Calculated properties

Sc6CN2 (C2/m) | r2SCAN | volume per atom 16 Å³ per atom
Cu2Hg2In2TeS5 (P1) | PBEsol | volume per atom 24 Å³ per atom
CrNi₅Cu₂ (I4/mmm) | MACE-MPA-0 (machine-learned potential) | volume per atom 11 Å³ per atom
zinc blende CdS (F-43m) | r²SCAN+rVV10 | volume per atom 25 Å³ per atom [experiment: volume = 24.81 Å³/atom (diffraction)]
TbSeI (Pmmn) | rev-vdW-DF2 | volume per atom 35 Å³ per atom
CsLiO₂Cl (Cm) | HSE06 | volume per atom 24 Å³ per atom
Cu₈Ti₃ (C2/m) | PBEsol | volume per atom 13 Å³ per atom
Bi2WO6 (Pca21) | r2SCAN | volume per atom 14 Å³ per atom [experiment: volume = 13.55 Å³/atom (diffraction)]
Rb4AcU3Te8 (R-3m) | r²SCAN+rVV10 | volume per atom 40 Å³ per atom
Ba₂TeSe₃ (Immm) | r²SCAN+rVV10 | volume per atom 33 Å³ per atom
Cu2ZnO4 (I41/a) | r2SCAN | volume per atom 10 Å³ per atom
Nb₂AlC (Cm) | HSE06 | volume per atom 14 Å³ per atom